wurtzite SnC [P63mc], +1.5% biaxial strain in the (0001) plane, other dimensions held | GLLB-SC | theoretical band-gap energy 1.00 eV
YMgAl [P-62m, hexagonal] | HSE06 | theoretical band-gap energy 0.00 eV
carbon dioxide [P6<sub>2</sub>22, hexagonal] | PBEsol | theoretical band-gap energy 6.04 eV
KTaI3Cl3 [R3m] | DD-r2SCANH with spin-orbit coupling | theoretical band-gap energy 2.48 eV
LuSiH<sub>4</sub>Cl<sub>3</sub> [R-3, rhombohedral] | PBE0 | theoretical band-gap energy 7.37 eV
MgZnO2 [R3m], +1.5% biaxial strain in the (0001) plane | PBEsol | theoretical band-gap energy 1.60 eV; vs experimental value: Mg0.5Zn0.5O (alloy): band gap = 4.5 eV (film)
NbTiMo [I4mm, tetragonal] | RPBE | theoretical band-gap energy 0.00 eV
CdGaAlTe4 [Pc] | HSE06 | theoretical band-gap energy 2.19 eV
indium nitride (10-10) surface, t<sub>film</sub> = 9.2 Å | HSEsol | theoretical band-gap energy 1.01 eV; vs experimental value: bulk InN (wurtzite, P63mc): band gap = 0.69 eV (298 K)
GaBP<sub>2</sub> [R3m, rhombohedral], +1% (0001) biaxial strain | PBE0@PBE | theoretical band-gap energy 1.83 eV
Rb<sub>2</sub>MgZnBr<sub>6</sub> [P4/m, tetragonal] | r2SCAN | theoretical band-gap energy 2.28 eV
ScAlMoO<sub>6</sub> [P312, trigonal] | r2SCAN+U | theoretical band-gap energy 2.50 eV
thorium diarsenide [Pnma, orthorhombic] | r2SCAN+rVV10 | theoretical band-gap energy 0.00 eV
half-Heusler TaFeSb [F-43m, cubic] | HSE06 | theoretical band-gap energy 1.61 eV; vs experimental value: band gap = 0.53 eV (room-temperature FTIR reflectance)
Cs3SbS3 [R3c] | HSEsol | theoretical band-gap energy 3.33 eV
Mg<sub>2</sub>NiH<sub>6</sub> [I4/mmm, tetragonal] | r2SCAN | theoretical band-gap energy 0.00 eV
Cs<sub>2</sub>PdBi<sub>2</sub> [Cmcm, orthorhombic] | HSE06 | theoretical band-gap energy 0.93 eV
zinc oxide [F-43m, cubic], +1.2% (001) biaxial strain | GW (G₀W₀@LDA) | theoretical band-gap energy 2.09 eV; vs experimental value: unstrained ZnO (zinc blende, F-43m): band gap = 3.27 eV
KCuZrS<sub>3</sub> [Cmcm, orthorhombic] | HSE06 | theoretical band-gap energy 1.49 eV; vs experimental value: band gap = 1.4 eV (powder, diffuse reflectance)
PtSe [P4<sub>2</sub>/mmc, tetragonal] | HSE06 | theoretical band-gap energy 0.93 eV
YLuAl2O6 [P-3m1], +1.2% uniaxial strain along [0001] | HSE06@PBE | theoretical band-gap energy 5.42 eV
rock-salt AlAs [Fm-3m], (001) surface, 15.9 Å film | PBE | theoretical band-gap energy 0.00 eV; vs experimental value: bulk AlAs (F-43m): band gap = 2.16 eV (298 K)
zinc-blende BP [F-43m], -4.5% biaxial strain in the (111) plane, other dimensions held | GW (G₀W₀@PBEsol) | theoretical band-gap energy 1.36 eV; vs experimental value: unstrained BP (zincblende, F-43m): band gap = 2.1 eV (300 K)
NaAgCl<sub>2</sub> [P6<sub>3</sub>mc, hexagonal] | r2SCAN+rVV10 | theoretical band-gap energy 3.15 eV